Computed values

At the HSE06 with spin–orbit coupling level, electron carriers in monoclinic As3 In1 O9 [Cc] shows a (PF/τ)_max (300 K) of 2.8 ×10¹⁰ W/(m K² s), a (PF/τ)_max (600 K) of 7.8 ×10¹⁰ W/(m K² s) and a (PF/τ)_max (900 K) of 14 ×10¹⁰ W/(m K² s).

According to r²SCAN+U+rVV10 shifted to the HSE06 gap, Cu5MnBr12 [C2/m] has a theoretical absorption onset energy minus bandgap of 0.00 eV, an absorption threshold for vertical transitions at α = 10 μm⁻¹ of 1.72 eV and an ideal solar cell efficiency η (thickness L = 0.5 μm, direct absorption) of 30.1 %.

According to r²SCAN50, trigonal Al3 As1 In1 P3 [P3m1] has a theoretical smallest direct gap of 4.637 eV.

At the r2SCAN meta-GGA level, YNiP [P-6m2] shows a C11 of 257 GPa, a C12 of 107 GPa, a C13 of 78.3 GPa, a C33 of 179 GPa and a C44 of 71.6 GPa.

At the r²SCAN+rVV10 with HSE06 band edges level, rhombohedral Ba₃W₂O₉(011̄2) deposited on tetragonal CuGaS₂(110) shows a ΔEv (Ba₃W₂O₉ relative to CuGaS₂) of -2.71 eV and a ΔEc (Ba₃W₂O₉ relative to CuGaS₂) of 0.0286 eV.

According to r2SCAN meta-GGA, Ca2Pd4BiSb3 [P-4m2] has a volume-normalized absorption cross section of a small nanosphere in water (400–700 nm) of 28 μm²/μm³ and a volume-normalized absorption cross section of a small nanosphere in water (700–1350 nm) of 5.7 μm²/μm³.

At the r²SCAN+rVV10 with HSE06 band edges level, Pm on Ag's site in AgZnInTe3 [Cm] (remark: further charges may be stable) shows a zero-phonon line energy E_ZPL for capture of a hole by the defect with charge 0 of 0.62 eV, a Franck-Condon shift dFC for capture of a hole by a center of charge 0 of 0.48 eV, a mean phonon energy Eph for capture of a hole by the 0 charge state of 10 meV, a lower limit of the Huang-Rhys parameter for hole capture at q = 0 of 50.2 and a classical NMP hole-capture barrier (initial charge state 0) of 0.01 eV.

At the r²SCAN+rVV10 shifted to the HSE06 gap level, triclinic C₂₈H₁₈N₆ [P1̄] shows a n∞ of 2.60, a high-frequency dielectric constant ε∞ of 6.74, a long-wavelength birefringence of 1.023, a birefringence at a wavelength of 589 nm of 1.120, an absorption threshold for vertical transitions at α = 1 μm⁻¹ of 0.59 eV and a theoretical absorption onset energy minus bandgap of 0.01 eV.

At the r²SCAN+rVV10 with HSE06 band edges level, a La atom occupying a Sr lattice site in rhombohedral ordered SrSe₀.₇₅S₀.₂₅ [R3̄m] (site 6c at 0 0 0.38, in the growth that favours it most) (remark: further charges may be stable) shows a defect formation energy ΔHD,q (q = +1, EF = EV) of -2.28 eV and a defect formation energy ΔHD,q (q = -1, EF = EV) of 4.28 eV.

Experimentally, Ga2 S3 (Cc) has a volume of 21.34 Å³/atom (294 K, diffraction). According to r²SCAN+rVV10, orthorhombic Ga2 S3 [Cmc2₁] (no spin) has a cell volume per atom of 22 Å^3/atom.

At the r2SCAN meta-GGA level, tetragonal Ba1 Bi2 Pd4 [I4/mcm] shows a Vzz at the Ba nucleus of 18.3 ×10²¹ V/m², a Ba-site field-gradient asymmetry parameter of 0.00, a Ba quadrupolar coupling magnitude of 104 MHz, a frequency of the uppermost Ba NQR line of 52.2 MHz, a Vzz at the Pd nucleus of 3.30 ×10²¹ V/m² and a Pd-site field-gradient asymmetry parameter of 0.55.

According to r2SCAN meta-GGA, La3NiZn3 [Imm2] has a Zn 3d orbital occupancy per atom of 9.9 and a centre of gravity of the occupied Zn 3d states with respect to the Fermi energy of -7.32 eV.

According to HSE06+BSE, tetragonal Cs1 H4 Pd1 Rb1 [I4̄m2] has a lowest bright exciton energy of 2.652 eV.

At the r²SCAN+rVV10 level, monoclinic As3 Ge1 Si2 [C2/m] (at 600 K) shows a phonon thermal conductivity (κph) of 9.3 W/(m K), an isotope-pure lattice thermal conductivity (LTC) of 9.4 W/(m K), a lattice thermal conductivity including grain-boundary scattering (100 nm grains) of 5.3 W/(m K), a phonon thermal diffusivity Dph of 5.4 mm²/s, a constant-volume heat capacity of 1.73 MJ/(m³ K) and a heat-capacity-weighted phonon–phonon linewidth in per cent of frequency of 0.99.

According to r²SCAN+rVV10, monoclinic S4 Ta1 [C2/c] (at 300 K) has a wavenumber below which modes carry 50% of the heat in a polycrystal with 100 nm grains of 54 cm^-1 and a wavenumber below which modes carry 90% of the heat in a polycrystal with 100 nm grains of 114 cm^-1.

At the r²SCAN+rVV10 level, 4H-SnS2 [P63mc] (at 300 K) shows a median heat-carrier MFP of 62 nm, a median speed of heat-carrying phonons of 3.0 km/s and a median τph (heat carriers) of 16 ps.

According to r²SCAN+SOC, orthorhombic La4 P1 Te3 [Cmmm] has a density of states within about 0.2 eV of the Fermi energy of 0.478 states/eV per atom.

At the r2SCAN meta-GGA level, tetragonal Al2 Nb1 V1 [P4/mmm] shows an average volume of niobium atoms by Bader partitioning of 19.1 Å3, an average volume of vanadium atoms by Bader partitioning of 13.0 Å3 and an average volume of aluminum atoms by Bader partitioning of 15.1 Å3.

At the MACE-MPA-0 (machine-learned potential) level, NiSiP [F-43m] (remark: without LO-TO splitting) shows a highest phonon wavenumber at q = 0 (without LO–TO splitting) of 240 cm^-1.

At the HSE06 hybrid DFT level, SiO₂/Si(001) rough interface with S substituted for Si (1.69×10¹⁴ per cm²) (remark: another sort of site lies lower; energies inside the oxide are probably several eV too high; a lone dopant may differ; an idealized interface; this method failed its lab check) shows an energy on the substitutional site in the interior of Si relative to the main interface site of 1.52 eV, a relative energy (Si site in the 2nd Si atomic layer vs. main interface site) of 0.00 eV, an energy difference between the O-substitutional interface site and the main interface site (former minus latter) of -1.40 eV and a dopant energy on the Si sublattice deep inside SiO₂, relative to the primary interface site of 8.51 eV.

At the r2SCAN meta-GGA level, rhombohedral As1 N7 Ni4 [R3] shows a volumetric mass density of 6.016 g cm⁻³, an average distance from each atom to its closest neighbor of 1.566 Å, a cell parameter a of 6.835 Å, a c-axis length of 8.346 Å and a ⟨d⟩ from the Ni site to its 6 NNs of 2.097 Å.

At the r2SCAN meta-GGA level, tetragonal Cr3 Mo1 Pd12 [P4/mmm] shows a first-neighbor distance r(Cr–Pd) of 2.73 Å, a first-neighbor distance r(Mo–Pd) of 2.73 Å and a shortest Pd–Pd bond length of 2.73 Å.

In the lab, C6H5F4NO3S (P21/c) shows a volume of 11.78 Å³/atom (293 K, diffraction). According to r²SCAN+rVV10, C6H5F4NO3S [P21/c] has a cell volume per atom of 11 Å^3/atom.

According to GGA-PBEsol, orthorhombic Cr1 Mo3 [Immm] (+1% biaxial strain in the (001) plane) (remark: without LO-TO splitting) has a highest phonon wavenumber at q = 0 (without LO–TO splitting) of 285 cm^-1.

At the r2SCAN meta-GGA level, cubic Fe13 Si3 [Pm3̄m] shows an average partial charge on iron by Bader partitioning of 0.05 e and an average partial charge on silicon by Bader partitioning of -0.23 e.

When C1 N6 O1 (Pnma) at ambient pressure is measured, the volume is 13.58 Å³/atom (150 K, diffraction). According to r²SCAN+D3(BJ)-ATM, orthorhombic C1 N6 O1 [Pnma] (at 8 GPa) has a cell volume per atom of 10 Å^3/atom.

At the HSE06 hybrid DFT level, triclinic C₁₀H₅ClF₂N₂OS [P1̄] shows a theoretical E_gap of 3.6 eV.

According to r2SCAN meta-GGA, Mo4Ge3Si [R3] has an electrical resistivity due to phonon scattering at room temperature in the direction of highest conductivity, calculated with r²SCAN of 90.47 μΩ cm, a r2SCAN electrical resistivity anisotropy ratio (max/min) of 1.12, a r2SCAN electron-phonon resistivity at 77 K in the Ziman approximation of 16.61 μΩ cm, a r2SCAN phonon-limited TCR at room temperature of 0.356 % per K, a r2SCAN Drude scattering time τ at room temperature of 3.9 fs and an unscreened plasma frequency ωp from the r²SCAN functional of 3.68 eV.

At the r²SCAN+rVV10 level, tetragonal Ti₅Si₄(001)/cubic BaS(100) (remark: this method failed a lab check: work of separation) shows a work of interfacial separation of 1.54 J/m2.

According to r2SCAN meta-GGA, RbTe2O6 [Fd-3m] has a Rb 4p orbital occupancy per atom of 6.0, a centre of gravity of the occupied Rb 4p states with respect to the Fermi energy of -11.32 eV, a Te 5s orbital occupancy per atom of 0.9, a centre of gravity of the occupied Te 5s states with respect to the Fermi energy of -10.97 eV, a Te 5p orbital occupancy per atom of 1.3 and a centre of gravity of the occupied Te 5p states with respect to the Fermi energy of -8.06 eV.

At the r²SCAN+U level, triclinic Co2 O8 P2 Sr1(010) [P1̄] (terminated by O over Co) shows an occupied surface-state energy relative to the VBM of 0.35 eV, an unoccupied surface-state position below the conduction band edge of 0.13 eV and a mean of the two principal surface stresses (tension positive) of -0.2 N/m.

According to r²SCAN+rVV10, Al₃Sc(111)/PdCoO₂(011̄2) has an interfacial distance of 0.42 Å.